Computed values

monoclinic FeSb2Se4 (C2/m) / r2SCAN+rVV10 / elastic constant (C46) 1.7 GPa
orthorhombic La4RhCu3 (Pmm2) / r²SCAN / elastic constant (C44) 19.2 GPa / elastic constant (C55) 7.4 GPa / elastic constant (C66) 8.4 GPa
orthorhombic ZnSc6S4 (Cmcm) / r²SCAN / bulk modulus 94 GPa
orthorhombic Ba2Ag3Al (Fmmm) / r²SCAN / states at the Fermi level per eV per atom of its element (Ba 5d) 0.78 / states at the Fermi level per eV per atom of its element (Ag 4d) 0.042 / states at the Fermi level per eV per atom of its element (Al 3p) 1.42
trigonal EuMg5Sb4 (P-3m1) / r2SCAN+rVV10 / magnetisation 0.30 T / spin polarisation at Fermi level 88 %
monoclinic Ca2Al3Sn (Cm) / r²SCAN / bulk modulus 52 GPa
trigonal Tl3Mg2MnCl9 (P-3m1) / r2SCAN+U+rVV10 / quadrupole coupling size (Mn) 0.417 MHz / highest NQR line (Mn) 0.125 MHz
monoclinic Sr2BiNiO6 (P21/c) / r2SCAN+U / shear modulus 56.2 GPa / Young's modulus 146 GPa / Poisson ratio 0.30 / density 6.91 g/cm³ / hydrostatic bulk modulus 121 GPa / universal anisotropy index 0.52
monoclinic TlSbBr4 (C2/c) / r2SCAN + SOC / valence spin splitting 0.00 meV / valence spin splitting coefficient α 0.00 eV Å / conduction spin splitting 0.00 meV / conduction spin splitting coefficient α 0.00 eV Å
orthorhombic SrCaMnS3 (Pnma) / HSE06 / theoretical band gap 2.92 eV
Tb7RuI12 (R-3) / r2SCAN+rVV10 / nearest neighbours (Tb–Ru) 2.67 Å / nearest neighbours (Tb–I) 3.04 Å
rhombohedral CdGaAsS (R3m), (0001) in-plane biaxial strain of -1% / r²SCAN / strain normal to the (0001) plane 0.587 %
monoclinic Ba2CaIn2P4 (C2/m) / r2SCAN+rVV10 / volume 26.8 Å³ per atom
monoclinic LiSr2RuO6 (P21/c) / r²SCAN / field gradient's asymmetry (Ru) 0.54 / quadrupole coupling size (Ru) 4.59 MHz / highest NQR line (Ru) 1.31 MHz
Ta5Mn4Rh (P4/mmm) / GGA-PBEsol / shear modulus (Hill average) 92.87 GPa / Young's modulus (Hill average) 248.6 GPa / elastic constant C11 444.0 GPa / elastic constant C12 133.8 GPa / elastic constant C13 196.4 GPa / elastic constant C33 366.2 GPa
orthorhombic Mn2RhAu (Pmmm) / r2SCAN + SOC / magnetic anisotropy constant 1.34 MJ/m³ / magnetic anisotropy energy 0.25 meV per magnetic atom
Li3Ti3Nb5Co8Si8 (Amm2) / r²SCAN / volume 13.3 Å³ per atom
rhombohedral KYNb6Br18 (R3) / r2SCAN+rVV10 / energy above hull 0.0 meV/atom / cohesive energy 4.12 eV/atom / density 4.83 g/cm³
monoclinic Na2Te2O5 (C2/c) / r2SCAN with HSE06 band edges / p type limit above valence band 0.88 eV / n type limit below conduction band 1.37 eV
orthorhombic TaIr (Cmcm) / MACE-MPA-0 (machine-learned potential) / volume 16.3 Å³ per atom [lab value: TaIr (Pmma): volume 15.47 Å³/atom (diffraction)]
tetragonal LiCu2VSe4 (P-42m) / r2SCAN shifted to the HSE06 gap / theoretical onset above band gap 0.78 eV / onset of direct absorption at 10 per μm 2.50 eV / direct absorption at 589 nm 0.037 per μm / efficiency of an ideal solar cell 0.5 μm thick by direct absorption 9.8 %
orthorhombic MgZnHfO4 (Imma), for T = 300 K / r²SCAN / lattice thermal conductivity (a) 11 W/(m K) / lattice thermal conductivity (b) 16 W/(m K) / lattice thermal conductivity (c) 9.7 W/(m K)
monoclinic MgMo6Te6 (C2/m) / HSE06 / theoretical band gap with spin-orbit coupling 0.00 eV
cubic Ni (Fm-3m), spin-unpolarized / r²SCAN / theoretical band gap 0.00 eV [lab value: Ni (Fm-3m): band gap 0 eV (a metal, no gap)]